compound & symmetry & system & method & remark & volume [Å³ per atom] & experiment \\
\hline
RbCu$_2$IBr$_2$ & P2$_1$/m, no. 11 & - & r2SCAN+rVV10 & - & 28.3 & - \\
Ba2SrLaRuZnO8 & Amm2 & - & HSE06 hybrid DFT & - & 14.7 & - \\
ScGaO$_3$ & R$\bar{3}$, no. 148 & - & r2SCAN meta-GGA & - & 10.6 & - \\
MnCoGe & P4/nmm, no. 129 & - & r2SCAN meta-GGA & - & 13.7 & - \\
SrCu$_2$Sn & R$\bar{3}$m, no. 166 & - & N12 & - & 22.1 & - \\
MgZnSSe & P6$_3$mc, no. 186 & - & SCAN & - & 22.6 & - \\
ScIrAs & Pnma & - & r2SCAN meta-GGA & - & 16.4 & - \\
Ca7Cu17O24 & Pmm2 & - & r2SCAN+U & - & 11.7 & - \\
ZrSe$_2$I$_2$ & C2/m, no. 12 & +2% biaxial strain in the (001) plane & r2SCAN+D3(BJ) & - & 33.7 & - \\
Br & Cmce, no. 64 & at 1 GPa & HSE06+D3 & - & 31.6 & Br (Cmce) at ambient pressure: volume = 31.89 Å³/atom (5 K, diffraction) \\
K$_3$YbSi$_2$O$_7$ & P6$_3$/mcm, no. 193 & - & r2SCAN meta-GGA & - & 15.2 & volume = 15.13 Å³/atom (diffraction) \\
PbFCl-type LaSF & - & - & DFT (PBEsol) & - & 18.5 & volume = 19.09 Å³/atom (diffraction) \\
C$_{10}$H$_{16}$ClN & P2$_1$, no. 4 & - & r2SCAN+rVV10 & - & 9.6 & - \\
beta-MoB & Cmcm, no. 63 & -1.6% biaxial strain in the (001) plane & r2SCAN meta-GGA & - & 10.1 & unstrained MoB (I41/amd): volume = 10.23 Å³/atom (diffraction) \\
TiV$_2$Co$_6$Sn$_3$ & Immm, no. 71 & at 16 GPa & DFT (PBEsol) & - & 12.3 & - \\
Ir$_2$Ag$_5$ & C2/m, no. 12 & - & DFT (PBEsol) & - & 16.0 & - \\
CdHgZnSe3 & P3m1 & - & DFT (PBEsol) & - & 26.5 & - \\
ZnSnBi2 & Pmmn & +2% uniaxial strain along [001] & MACE-MPA-0 (machine-learned potential) & - & 28.3 & - \\
MgZrIn$_6$ & P4/mmm, no. 123 & - & DFT-LDA & - & 21.8 & - \\
Al2BAs2Sb & Imm2 & - & WC & - & 21.2 & - \\
CuSn2As3 & Cc & - & optB86b-vdW & - & 25.9 & - \\
Hf$_3$SiO & Cmcm, no. 63 & at 3 GPa & r2SCAN meta-GGA & - & 15.4 & - \\
N & C2/c, no. 15 & -2% uniaxial strain along [001] & PET-OMAD-S+D3(BJ) (machine-learned potential) & doubtful: it relaxed to a cell whose proportions differ from the given one's by over 8% & 23.0 & - \\
Nb$_2$Rh$_2$B$_3$ & Pc, no. 7 & - & r2SCAN meta-GGA & - & 11.3 & - \\
Ba4In3Si & Pmm2 & - & r2SCAN meta-GGA & - & 39.4 & - \\
SnSe$_3$ & P2$_1$/m, no. 11 & - & r2SCAN+rVV10 & - & 27.2 & - \\
LiHgSeI & R3m, no. 160 & - & DFT (PBEsol) & - & 30.0 & - \\
Tl & P63/mmc & - & optB88-vdW & - & 30.8 & volume = 28.04 Å³/atom (5 K, diffraction) \\
Ru2AgCu3 & Amm2 & +3% uniaxial strain along [001] & HISS & - & 13.7 & - \\
NaF$_5$ & I4$_1$/amd, no. 141 & at 5 GPa & SG4 & - & 11.9 & - \\
ZrZn$_2$Ge & P4/mmm, no. 123 & - & r2SCAN meta-GGA & - & 16.4 & - \\
Zn$_3$Al$_4$ & P6/mmm, no. 191 & - & r2SCAN meta-GGA & - & 15.7 & - \\